Experimental results

By experiment, one obtains for ZrAl4C4 (P-3m1, 18 atoms per cell, X-ray powder diffraction) a unit cell volume of 210 Å³. By experiment, one obtains for Cs2MoBr6 (cubic, Fm-3m, Z = 4) a unit cell volume of 1220 Å³. Measurements on TbPo (Fm-3m, 8 atoms per cell, X-ray diffraction) yield a unit cell volume of 245 Å³. Measurements on YP (Fm-3m, 8 atoms per cell, X-ray diffraction) yield a unit cell volume of 181 Å³. By experiment, one obtains for BaYCo4O7 (P63mc, 26 atoms per cell, diffraction) a unit cell volume of 352 Å³. By experiment, one obtains for Mn7P6H4O24 (P-1, Z = 1, 298 K, diffraction) a unit cell volume of 452 Å³. Measurements on Hf2Ni2Sn (P42/mnm, 20 atoms per cell, single crystal, X-ray diffraction) yield a unit cell volume of 334 Å³. By experiment, one obtains for PdH (fcc, Fm-3m, 8 atoms per cell) a unit cell volume of 68 Å³. By experiment, one obtains for TbNi2B2C (I4/mmm, Z = 2, 90 K) a unit cell volume of 131 Å³. Measurements on Cu2As2O7 (C2/c, 44 atoms per cell, 293 K, diffraction) yield a unit cell volume of 545 Å³. Measurements on Pr2Al19Co6 (C2/m, Z = 4, diffraction) yield a unit cell volume of 1700 Å³. Measurements on BaEr2CoO5 (Immm, Z = 2, single crystal, single-crystal X-ray diffraction) yield a unit cell volume of 246 Å³. Measurements on PbMoO4 (scheelite, I41/a, Z = 4, 623 K, X-ray powder diffraction) yield a unit cell volume of 364 Å³. Measurements on Sr2SnS3F2 (Pnma, 32 atoms per cell, diffraction) yield a unit cell volume of 665 Å³. By experiment, one obtains for Sr3Fe2Cl2O5 (I4/mmm, 24 atoms per cell, diffraction) a unit cell volume of 370 Å³. By experiment, one obtains for C (diamond, cF8, Fd-3m, 8 atoms per cell, 298 K) a unit cell volume of 45 Å³. Measurements on NbSi2 (P6222, 9 atoms per cell) yield a unit cell volume of 131 Å³. By experiment, one obtains for HoMgSn (I4/mmm, Z = 4, powder X-ray diffraction) a unit cell volume of 300 Å³. Measurements on H4CN2O (P-421m, Z = 2, 293 K, diffraction) yield a unit cell volume of 146 Å³. Measurements on EuB4O7 (Pmn21, Z = 2, diffraction) yield a unit cell volume of 202 Å³. By experiment, one obtains for CaCuF4 (KBrF4 type, I4/mcm, 24 atoms per cell) a unit cell volume of 298 Å³. Measurements on EuFe4P12 (Im-3, 34 atoms per cell, X-ray diffraction) yield a unit cell volume of 476 Å³. By experiment, one obtains for HoNi2B2C (I4/mmm, 12 atoms per cell, single crystal, 295 K, single-crystal X-ray diffraction) a unit cell volume of 130 Å³. By experiment, one obtains for EuCd2As2 (trigonal CaAl2Si2-type, P-3m1, Z = 1, powder XRD) a unit cell volume of 125 Å³. By experiment, one obtains for K3Na(SO4)2 (glaserite, P-3m1, 14 atoms per cell) a unit cell volume of 204 Å³. By experiment, one obtains for Nd2CuO4 (I4/mmm, 14 atoms per cell, diffraction) a unit cell volume of 189 Å³. By experiment, one obtains for ReSi (FeSi type, P213, 8 atoms per cell) a unit cell volume of 109 Å³. Measurements on PuP (rock-salt, Fm-3m, Z = 4, 300 K) yield a unit cell volume of 181 Å³. Measurements on NH4H2AsO4 (tetragonal, paraelectric, I-42d, Z = 4, 298 K) yield a unit cell volume of 457 Å³. Measurements on Rb2BiI5O15 (Aem2, Z = 4, 298 K, diffraction) yield a unit cell volume of 1600 Å³. Measurements on NdN (B1, Fm-3m, Z = 4) yield a unit cell volume of 135 Å³. By experiment, one obtains for RuSe2 (pyrite, Pa-3, 12 atoms per cell) a unit cell volume of 209 Å³.